First-principles data

We ran r2SCAN on AlB2-type TiB2 and found that its principal EFG component Vzz at the Ti site is 2.01 ×10²¹ V/m², its titanium electric field gradient (EFG) asymmetry parameter is 0.00, its magnitude of the Ti quadrupole coupling constant is 12.0 MHz, its highest nuclear quadrupole resonance frequency of titanium is 2.57 MHz, its principal EFG component Vzz at the B site is 0.29 ×10²¹ V/m² and its boron electric field gradient (EFG) asymmetry parameter is 0.00. Experiment gives it a quadrupole coupling of 12.34 MHz (for Ti, for ⁴⁹Ti, at room temperature, by nuclear magnetic resonance).
We ran r2SCAN+U on tetragonal YCdCr2O8 (yttrium cadmium chromium oxide) (space group I-4m2, #119) and found that its principal EFG component Vzz at the Y site is 6.65 ×10²¹ V/m², its yttrium electric field gradient (EFG) asymmetry parameter is 0.00, its principal EFG component Vzz at the Cd site is -0.54 ×10²¹ V/m² and its cadmium electric field gradient (EFG) asymmetry parameter is 0.00.
We ran r2SCAN+rVV10 on rhombohedral Ca3BiP (calcium bismuth phosphide) (space group R-3c, #167) and found that its principal EFG component Vzz at the Ca site is -6.12 ×10²¹ V/m², its calcium electric field gradient (EFG) asymmetry parameter is 0.32, its magnitude of the Ca quadrupole coupling constant is 6.04 MHz, its highest nuclear quadrupole resonance frequency of calcium is 1.28 MHz, its principal EFG component Vzz at the Bi site is 15.0 ×10²¹ V/m² and its bismuth electric field gradient (EFG) asymmetry parameter is 0.00.
When RbSnSbI6 (space group P312) is calculated with r2SCAN+rVV10, the principal EFG component Vzz at the Sb site is -0.008 ×10²¹ V/m², the antimony electric field gradient (EFG) asymmetry parameter is 0.00, the magnitude of the Sb quadrupole coupling constant is 0.100 MHz, the highest nuclear quadrupole resonance frequency of antimony is 0.030 MHz, the principal EFG component Vzz at the I site is -31.2 ×10²¹ V/m² and the iodine electric field gradient (EFG) asymmetry parameter is 0.96.
We ran r2SCAN on UPdCu4 (space group F-43m) and found that its principal EFG component Vzz at the Pd site is 0.46 ×10²¹ V/m², its palladium electric field gradient (EFG) asymmetry parameter is 0.91, its magnitude of the Pd quadrupole coupling constant is 7.38 MHz, its highest nuclear quadrupole resonance frequency of palladium is 1.98 MHz, its principal EFG component Vzz at the Cu site is -4.47 ×10²¹ V/m² and its copper electric field gradient (EFG) asymmetry parameter is 0.06.
We ran r2SCAN+rVV10 on LaPuH2Cl4 (space group P-6m2) and found that its principal EFG component Vzz at the La site is 11.2 ×10²¹ V/m², its lanthanum electric field gradient (EFG) asymmetry parameter is 0.00, its magnitude of the La quadrupole coupling constant is 55.6 MHz and its highest nuclear quadrupole resonance frequency of lanthanum is 11.9 MHz.
We ran r2SCAN+rVV10 on Ca8BiSb5 (space group I-4) and found that its principal EFG component Vzz at the Bi site is 13.8 ×10²¹ V/m², its bismuth electric field gradient (EFG) asymmetry parameter is 0.00, its magnitude of the Bi quadrupole coupling constant is 141 MHz and its highest nuclear quadrupole resonance frequency of bismuth is 23.5 MHz.
We ran r2SCAN on hexagonal intermetallic Ba3Zn3Bi (space group P63/m, #176) and found that its principal EFG component Vzz at the Ba site is 12.6 ×10²¹ V/m², its barium electric field gradient (EFG) asymmetry parameter is 0.79, its magnitude of the Ba quadrupole coupling constant is 71.9 MHz, its highest nuclear quadrupole resonance frequency of barium is 39.5 MHz, its principal EFG component Vzz at the Bi site is -39.3 ×10²¹ V/m² and its bismuth electric field gradient (EFG) asymmetry parameter is 0.00.